Simulation summary

1. A15 Nb3Ir: LAK formation energy -0.5 eV/atom
2. HfNb2TiN2 in Pm, monoclinic: vdW-DF-cx density of states within about 0.2 eV of the Fermi level 0.435 states/eV per atom
3. Ti4In2ON in P-3m1, trigonal: r2SCAN (remark: metallic, and in good metals electrons carry most of the heat) bulk over shear modulus 1.88, longitudinal sound speed 6.30 km/s, transverse sound speed 3.51 km/s, mean sound speed 3.91 km/s, Debye temperature 480 K, minimum lattice thermal conductivity 1.3 W/(m K)
4. PdSiTe4 in C2/m: r²SCAN+rVV10 reflectance (450 nm) 45 %, reflectance (550 nm) 56 %, reflectance (633 nm) 58 %, reflectance (650 nm) 58 %
5. Ba2HBr2F in P-4m2, tetragonal: r²SCAN+rVV10 distance to the next valence band 0.98 eV
6. monoclinic HfO2, N_O-Ba_Hf pair: HSE06 (remark: Ba_Hf–N_O(+4) may not be converged; the host may rearrange around Ba_Hf–N_O(+3); the host may rearrange around Ba_Hf–N_O(+4)) transition level above valence band (+4/+3) 0.22 eV, transition level below conduction band (+4/+3) 5.47 eV
7. Ca2Pd2In in C2/c, monoclinic: r2SCAN quadrupole coupling size (In) 129 MHz, highest NQR line (In) 21.5 MHz
8. η-TiNi3: PBEsol elastic constant C33 406 GPa, elastic constant C44 94.6 GPa, elastic constant C66 114 GPa
9. CaLiLuIn in F-43m: r2SCAN formation energy -0.3 eV/atom
10. Ag2CdSiS2Se2 in C2: HSE06 volume 24 Å³/atom
11. Ba2YIrO6 in Fm-3m: r2SCAN electrons per atom (filled shells, O 2p) 5.0, band centre from the Fermi level (filled shells, O 2p) -3.55 eV
12. TaTe2 in R-3m, rhombohedral: r²SCAN+rVV10 plasma frequency 3.96 eV, rms Fermi velocity 5.08 ×10⁵ m/s, resistivity times mean free path 16.5 ×10⁻¹⁶ Ω m², lowest plasma frequency 1.98 eV, highest plasma frequency 4.64 eV, resistivity times mean free path along best axis 12.4 ×10⁻¹⁶ Ω m²; vs experiment: TaTe2 (C2/m): plasma energy = 2.83 eV (in the basal plane, 300 K, ab-plane reflectance)
13. ErMoO4F in P21/c, monoclinic: r2SCAN mean electron effective mass 4.00 m_e
14. Sr3Ag2In in P4/mmm, tetragonal: r2SCAN formation energy -0.3 eV/atom
15. MoS2 in P-6m2: HSE06 computed band gap 1.8 eV
16. Mn2Ge in P63/mmc: r²SCAN+DMFT at 600 K with a fixed double counting magnetic ions' share of the states at the poorer edge of the gap by DMFT, taken as 0 if there is no gap or a wide band sets it 0.00 %, mean lasting moment of the Mn atoms by DMFT 2.90 μB
17. Ba2MgUS6 in P21/c: r²SCAN+rVV10 field gradient Vzz (Ba) 3.94 ×10²¹ V/m², field gradient's asymmetry (Ba) 0.98, quadrupole coupling size (Ba) 22.5 MHz, highest NQR line (Ba) 12.9 MHz, field gradient Vzz (Mg) 0.094 ×10²¹ V/m², field gradient's asymmetry (Mg) 0.52
18. SrAlGe in P-6m2: r2SCAN states at the Fermi level 0.39 per eV per atom
19. In4SnS7 in Pc, monoclinic: r²SCAN+rVV10 mean electron effective mass 0.41 m_e
20. Y3ZnIn3 in C2/m, monoclinic: r2SCAN volume 26 Å³/atom
21. BaZrV2O8 in C2/m, monoclinic: r2SCAN elastic constant (C46) -8.2 GPa
22. CaTi3O7 in Pnma: r2SCAN energy above hull 92 meV/atom, cohesive energy 6.57 eV/atom, density 3.37 g/cm³
23. Au5Ga in P21/m, monoclinic: r2SCAN computed band gap 0.0 eV
24. La2Si2P5H in P21, monoclinic: r2SCAN formation energy -0.8 eV/atom